[PBE+D3] Nb2AlC MAX phase (P63/mmc): orientation-averaged shear modulus G = 123 GPa, tensile modulus (isotropic) = 304 GPa, Poisson coefficient ν in the isotropic approximation = 0.231, single-crystal elastic constant C11 = 333 GPa, single-crystal elastic constant C12 = 103 GPa, single-crystal elastic constant C13 = 128 GPa; vs experiment: shear modulus 117 GPa, Young's modulus 286 GPa (polycrystal, ultrasonic speeds of sound), Poisson's ratio 0.21 (polycrystal, ultrasonic speeds of sound)
[HSE06+D3] corundum-type V₂O₃ (R-3c): orientation-averaged shear modulus G = 99.1 GPa, tensile modulus (isotropic) = 261 GPa, Poisson coefficient ν in the isotropic approximation = 0.317, single-crystal elastic constant C11 = 366 GPa, single-crystal elastic constant C12 = 164 GPa, single-crystal elastic constant C13 = 180 GPa; vs experiment: shear modulus 80.18 GPa (α-Al2O3 type (trigonal), single crystal, 273 K, Hill average, ultrasonic pulse), Poisson's ratio 0.294 (α-Al2O3 type (trigonal), single crystal, 298 K, Hill average, ultrasonic pulse), C11 216 GPa (trigonal, single crystal, 293 K, ultrasonic), C12 71 GPa (trigonal, single crystal, 293 K, ultrasonic), C13 150 GPa (high-temperature metallic phase, 273 K)
[r²SCAN+rVV10] calcite-type FeCO₃: orientation-averaged shear modulus G = 48.5 GPa, tensile modulus (isotropic) = 129 GPa, Poisson coefficient ν in the isotropic approximation = 0.335, single-crystal elastic constant C11 = 237 GPa, single-crystal elastic constant C12 = 124 GPa, single-crystal elastic constant C13 = 87.7 GPa; vs experiment: shear modulus 51 GPa (siderite, isotropic polycrystal average), Poisson's ratio 0.32 (siderite, isotropic polycrystalline average), C11 229 GPa (by Brillouin spectroscopy), C12 112 GPa (by Brillouin spectroscopy), C13 75 GPa (by Brillouin spectroscopy); FeCO3 (siderite, R-3c): Young's modulus 125 GPa (film, 298 K, average, polycrystalline corrosion scale grown on carbon steel, Vickers micro-indentation)
[PBE0] ScF₃ (Pm-3m): orientation-averaged shear modulus G = 43.8 GPa, tensile modulus (isotropic) = 114 GPa, Poisson coefficient ν in the isotropic approximation = 0.305, single-crystal elastic constant C11 = 254 GPa, single-crystal elastic constant C12 = 19.6 GPa, single-crystal elastic constant C13 = 19.6 GPa
[PBEsol] orthorhombic CaSnO₃: orientation-averaged shear modulus G = 81.5 GPa, tensile modulus (isotropic) = 208 GPa, Poisson coefficient ν in the isotropic approximation = 0.278, single-crystal elastic constant C11 = 287 GPa, single-crystal elastic constant C12 = 97.2 GPa, single-crystal elastic constant C13 = 115 GPa; vs experiment: shear modulus 89.3 GPa (powder, ultrasonic interferometry)
[vdW-DF-cx] CoPt3 (Pm-3m): orientation-averaged shear modulus G = 104 GPa, tensile modulus (isotropic) = 273 GPa, Poisson coefficient ν in the isotropic approximation = 0.308, single-crystal elastic constant C11 = 337 GPa, single-crystal elastic constant C12 = 187 GPa, single-crystal elastic constant C13 = 187 GPa; vs experiment: C11 297 GPa (L12 ordered (Cu3Au type), single crystal, 300 K, inelastic neutron scattering)
[rVV10] orthorhombic OsB₂ (Pmmn): orientation-averaged shear modulus G = 173 GPa, tensile modulus (isotropic) = 435 GPa, Poisson coefficient ν in the isotropic approximation = 0.259, single-crystal elastic constant C11 = 528 GPa, single-crystal elastic constant C12 = 165 GPa, single-crystal elastic constant C13 = 117 GPa; vs experiment: Young's modulus 410 GPa
[LAK] half-Heusler HfNiSn: orientation-averaged shear modulus G = 80.4 GPa, tensile modulus (isotropic) = 198 GPa, Poisson coefficient ν in the isotropic approximation = 0.230, single-crystal elastic constant C11 = 245 GPa, single-crystal elastic constant C12 = 60.9 GPa, single-crystal elastic constant C13 = 60.9 GPa; vs experiment: shear modulus 65.9 GPa (half-Heusler, isotropic polycrystal, printed as c44, RUS), Young's modulus 161.1 GPa (half-Heusler, polycrystal, hot-pressed, RUS), Poisson's ratio 0.223 (half-Heusler, polycrystal, hot-pressed)
[r2SCAN] CoF₂ (P4₂/mnm): orientation-averaged shear modulus G = 36.0 GPa, tensile modulus (isotropic) = 98.0 GPa, Poisson coefficient ν in the isotropic approximation = 0.361, single-crystal elastic constant C11 = 128 GPa, single-crystal elastic constant C12 = 108 GPa, single-crystal elastic constant C13 = 97.2 GPa; vs experiment: shear modulus 39.22 GPa (rutile, 298 K, Hill average from single-crystal elastic constants, resonance), Poisson's ratio 0.347 (rutile, 298 K, Hill average from single-crystal elastic constants, ultrasonic pulse)
[revPBE+D3] EuTiO3 (Pm-3m): orientation-averaged shear modulus G = 105 GPa, tensile modulus (isotropic) = 265 GPa, Poisson coefficient ν in the isotropic approximation = 0.256, single-crystal elastic constant C11 = 344 GPa, single-crystal elastic constant C12 = 98.9 GPa, single-crystal elastic constant C13 = 98.9 GPa; vs experiment: Young's modulus 280 GPa (from the resonant ultrasound elastic moduli of Li et al.), C11 307.2 GPa (cubic perovskite, single crystal, 288 K, resonant ultrasound spectroscopy), C12 107.1 GPa (at 288 K, by resonant ultrasound spectroscopy, on a single crystal)
[r²SCAN0] CrOCl (Pmmn): orientation-averaged shear modulus G = 27.4 GPa, tensile modulus (isotropic) = 66.4 GPa, Poisson coefficient ν in the isotropic approximation = 0.209, single-crystal elastic constant C11 = 198 GPa, single-crystal elastic constant C12 = 32.7 GPa, single-crystal elastic constant C13 = 5.8 GPa
[HSE06] ZnO: orientation-averaged shear modulus G = 46.9 GPa, tensile modulus (isotropic) = 127 GPa, Poisson coefficient ν in the isotropic approximation = 0.354, single-crystal elastic constant C11 = 213 GPa, single-crystal elastic constant C12 = 121 GPa, single-crystal elastic constant C13 = 104 GPa; vs experiment: shear modulus 45.6 GPa (polycrystal, 298 K, density 5700 kg/m3, read from graph), Young's modulus 123 GPa (298 K, isotropic average from single-crystal elastic constants), Poisson's ratio 0.35 (wurtzite, single crystal, average computed from measured stiffnesses), C11 209.6 GPa (wurtzite), C12 120 GPa (zincite, single crystal, 298 K), C13 105.1 GPa (single crystal, 300 K)
[PBE0] CsCl-type CsBr (Pm-3m): orientation-averaged shear modulus G = 7.59 GPa, tensile modulus (isotropic) = 19.1 GPa, Poisson coefficient ν in the isotropic approximation = 0.260, single-crystal elastic constant C11 = 28.5 GPa, single-crystal elastic constant C12 = 5.7 GPa, single-crystal elastic constant C13 = 5.7 GPa; vs experiment: shear modulus 9 GPa (polycrystal, 260 K, Hill average computed from single-crystal elastic constants), Young's modulus 23.4 GPa (polycrystal, 220 K, Hill average computed from single-crystal elastic constants), Poisson's ratio 0.27 (isotropic value compiled from measured elastic data), C11 30.8 GPa (CsCl structure, 298 K, adiabatic), C12 8.07 GPa (CsCl type, single crystal, 298 K, adiabatic)
[revPBE+D3] antifluorite Mg₂Ge (Fm-3m): orientation-averaged shear modulus G = 49.0 GPa, tensile modulus (isotropic) = 114 GPa, Poisson coefficient ν in the isotropic approximation = 0.166, single-crystal elastic constant C11 = 121 GPa, single-crystal elastic constant C12 = 24.9 GPa, single-crystal elastic constant C13 = 24.9 GPa; vs experiment: shear modulus 46.8 GPa (Voigt average from measured stiffnesses), C11 117.9 GPa (sound velocities), C12 23 GPa
[optB88-vdW] LaFe4Sb12 (Im-3): orientation-averaged shear modulus G = 56.3 GPa, tensile modulus (isotropic) = 138 GPa, Poisson coefficient ν in the isotropic approximation = 0.231, single-crystal elastic constant C11 = 188 GPa, single-crystal elastic constant C12 = 34.9 GPa, single-crystal elastic constant C13 = 34.9 GPa; vs experiment: shear modulus 57 GPa (skutterudite, 298 K, 99% dense), Young's modulus 141 GPa (skutterudite, 298 K, 99% dense), Poisson's ratio 0.23 (skutterudite, 298 K, 99% dense)
[PBE0] B1 BaSe: orientation-averaged shear modulus G = 22.7 GPa, tensile modulus (isotropic) = 56.9 GPa, Poisson coefficient ν in the isotropic approximation = 0.252, single-crystal elastic constant C11 = 85.9 GPa, single-crystal elastic constant C12 = 14.5 GPa, single-crystal elastic constant C13 = 14.5 GPa
[PBE] rock salt CeS: orientation-averaged shear modulus G = 51.5 GPa, tensile modulus (isotropic) = 126 GPa, Poisson coefficient ν in the isotropic approximation = 0.227, single-crystal elastic constant C11 = 220 GPa, single-crystal elastic constant C12 = 5.3 GPa, single-crystal elastic constant C13 = 5.3 GPa
[vdW-DF-cx] rock salt EuSe: orientation-averaged shear modulus G = 35.5 GPa, tensile modulus (isotropic) = 86.2 GPa, Poisson coefficient ν in the isotropic approximation = 0.215, single-crystal elastic constant C11 = 139 GPa, single-crystal elastic constant C12 = 5.9 GPa, single-crystal elastic constant C13 = 5.9 GPa; vs experiment: C11 116 GPa (cubic, 77 K), C12 12 GPa (cubic, 77 K)
[r²SCAN+rVV10] RuO2 (Pa-3): orientation-averaged shear modulus G = 162 GPa, tensile modulus (isotropic) = 406 GPa, Poisson coefficient ν in the isotropic approximation = 0.251, single-crystal elastic constant C11 = 459 GPa, single-crystal elastic constant C12 = 178 GPa, single-crystal elastic constant C13 = 178 GPa
[r²SCAN+D4] V₂GeC MAX phase: orientation-averaged shear modulus G = 111 GPa, tensile modulus (isotropic) = 281 GPa, Poisson coefficient ν in the isotropic approximation = 0.268, single-crystal elastic constant C11 = 308 GPa, single-crystal elastic constant C12 = 136 GPa, single-crystal elastic constant C13 = 153 GPa